DFT results

- Ba3Fe2O5Te (P4/mmm): DFT (r2SCAN) elastic constant (C11) 144 GPa, elastic constant (C12) 88.5 GPa, elastic constant (C13) 51.6 GPa, elastic constant (C33) 119 GPa, elastic constant (C44) 50.6 GPa, elastic constant (C66) 80.9 GPa
- Zn4BeS5 (I-4m2), interstitial H, in the growth that favours it most: r²SCAN with HSE06 band edges formation energy with Fermi level at valence band top (charge +1) 0.49 eV, formation energy with Fermi level at valence band top (charge 0) 3.06 eV, formation energy with Fermi level at valence band top (charge -1) 4.82 eV
- MgInAs (R-3m): r²SCAN+rVV10 band centre from the Fermi level (filled shells, As 4p) -3.05 eV
- GaAlN2 (P3m1), (11-20) slab, terminated by GaAlN2 over GaAlN2: DFT (r2SCAN) surface energy 2.21 J/m²
- InNb3O9 (P2_1), conduction-band electrons: r²SCAN + spin-orbit coupling Seebeck coefficient at 300 K (doping 1e+18 per cm³) -522 μV/K, Seebeck coefficient at 300 K (doping 1e+19 per cm³) -326 μV/K, Seebeck coefficient at 300 K (doping 1e+20 per cm³) -148 μV/K, Seebeck coefficient at 300 K (doping 1e+21 per cm³) -46 μV/K
- Sc6Cu5Al (Cmmm): DFT (r2SCAN) mean Bader basin volume (Sc) 11.8 Å³, mean Bader basin volume (Cu) 22.9 Å³, mean Bader basin volume (Al) 24.0 Å³
- Na2ZnSiS4 (I-4): hybrid DFT (HSE06) computed band gap 4.42 eV
- PdPt4Au4 (I4/mmm): DFT (r2SCAN) mean interband ε2 from 800 to 2500 nm 43
- Ca2NiCuGa (Imm2): DFT (r2SCAN) (remark: metallic, and in good metals electrons carry most of the heat) bulk over shear modulus 2.02, longitudinal sound speed 4.60 km/s, transverse sound speed 2.51 km/s, mean sound speed 2.80 km/s, Debye temperature 308 K, minimum lattice thermal conductivity 0.73 W/(m K)
- NbRuAs (Pnma): DFT (r2SCAN) reflectance (450 nm) 56 %, reflectance (550 nm) 58 %, reflectance (633 nm) 57 %, reflectance (650 nm) 57 %
- C4H7I2NS2 (Cc), +0.8% uniaxial strain along [010]: DFT (r2SCAN) (remark: doubtful: two programs disagree under PBEsol) lattice constant a 16.34 Å, lattice constant c 12.90 Å [observed: C4H7I2NS2 (Cc): a = 16.121, b = 5.95, c = 13.105 Å (293 K, X-ray diffraction, on the paper's own axes)]
- MgGa2S4 (I-42m): DFT (r2SCAN) distance to the next valence band 0.00 eV
- Bi3Ni18AsS16 (I4/mmm): DFT (r2SCAN) states at the Fermi level per eV per atom of its element (Bi 6s) 0.032, states at the Fermi level per eV per atom of its element (Bi 6p) 0.27, states at the Fermi level per eV per atom of its element (Ni 3d) 0.30, states at the Fermi level per eV per atom of its element (As 4s) 0.024, states at the Fermi level per eV per atom of its element (As 4p) 0.31, states at the Fermi level per eV per atom of its element (S 3p) 0.16
- Zr2Pd2Cu2InAl (P-4m2): DFT (r2SCAN) mean Bader basin volume (Zr) 13.8 Å³, mean Bader basin volume (Pd) 21.6 Å³, mean Bader basin volume (Cu) 16.0 Å³, mean Bader basin volume (In) 18.7 Å³, mean Bader basin volume (Al) 10.4 Å³
- Sc6PtAl5 (Cmmm): DFT (r2SCAN) reflectance (450 nm) 50 %, reflectance (550 nm) 55 %, reflectance (633 nm) 57 %, reflectance (650 nm) 57 %
- Pd2PtZnAl2 (Pmc2_1): r²SCAN, from the optical spectrum plasma energy of the free electrons 7.17 eV
- Ti5Co4Au (P4/mmm): r²SCAN + spin-orbit coupling orbital moments (spins along c, Au) 0.009 μB
- Na2CuBr4 (C2/m): r²SCAN+rVV10 hole mass (along b) 2.8 m_e, hole mass (at 5° from a) 3.7 m_e, hole mass (at 5° from the normal to the ab plane) 12 m_e
- C8H10ClN3O2 (P-1): r²SCAN+rVV10 hole mass (at 9° from a) 15 m_e, hole mass (at 11° from the normal to the ac plane) 35 m_e
- BaIn2O4 (I4/mmm): rev-vdW-DF2 volume 15.0 Å³ per atom [observed: BaIn2O4 (P21/c): volume 14.68 Å³/atom (diffraction)]
- Rb5P2Br2 (Cmce): r²SCAN+rVV10 nearest neighbours (P–P) 2.18 Å, nearest neighbours (Rb–Br) 3.38 Å, nearest neighbours (Rb–P) 3.40 Å
- kesterite Cu2ZnSnS4, hole transport: r²SCAN + spin-orbit coupling (remark: The undoped crystal's own electrons and holes change the coefficient by 10 μV/K or more up to 10¹⁸ per cm³ at 600 K and up to 10¹⁹ at 900 K, and the second set's often at heavier doping and lower temperature too. Those values, of which some even have their sign reversed, hang on the gap, and on giving electrons and holes the same relaxation time. r2SCAN usually makes a gap too narrow. HSE06 gives these bands a gap of 1.32 eV) Seebeck coefficient at 900 K (doping 1e+18 per cm³) -124 μV/K, Seebeck coefficient at 900 K (doping 1e+19 per cm³) 298 μV/K, Seebeck coefficient at 900 K (doping 1e+20 per cm³) 356 μV/K, Seebeck coefficient at 900 K (doping 1e+21 per cm³) 176 μV/K
- MgZn4O5 (Cmc21): DFT (r2SCAN) shear modulus 44 GPa, Young's modulus 119 GPa
- PuZn2 (P6/mmm): SevenNet-l3i5 (machine-learned potential) (remark: doubtful: it relaxed to a cell whose proportions differ from the given one's by over 8%) shear modulus (Hill average) 37.88 GPa, Young's modulus (Hill average) 100.5 GPa, elastic constant C11 130.0 GPa, elastic constant C12 66.87 GPa, elastic constant C13 77.45 GPa, elastic constant C33 178.6 GPa
- MgZn3Sb3 (R-3): DFT (r2SCAN) states at the Fermi level 0.29 per eV per atom
- BaCaZnF6 (Imma): DFT (r2SCAN) (remark: without LO-TO splitting) top optical phonon 492 cm⁻¹
- Pd4AgAu2 (C2/c): DFT (r2SCAN) energy of formation -0.08 eV per atom
- MgAlCrS4 (Imma): DFT (r2SCAN) electrons per atom (filled shells, Al 3p) 1.7, electrons per atom (filled shells, Cr 3d) 4.6, band centre from the valence band top (filled shells, Cr 3d) -1.60 eV, electrons per atom (filled shells, S 3p) 4.9, band centre from the valence band top (filled shells, S 3p) -2.32 eV
- Pb5S2SeTe2 (I4mm), +2.4% biaxial strain in the (110) plane: BLYP mean electron mass 1.56 electron masses
- junction between Zn0.8125Cd0.1875Se0.8125Te0.1875 and HgMgSe (Hg content 18.75%) grown on InP(001): HSE06 + spin-orbit coupling electron barrier from the first layer into the second -0.0782 eV, hole barrier from the first layer into the second 0.757 eV, computed first layer's gap 1.78 eV, computed second layer's gap 2.46 eV
- BaEuH2I2 (P4mm): r²SCAN+rVV10 mean electron mass 0.47 electron masses
- MgAl2Se2S2 (R-3m), at 300 K: r²SCAN+rVV10 cubic forces at classical thermal displacements percent of harmonic 17, four phonon percent of heat carrying phonons scattering 7, tunnelling percent of conductivity 1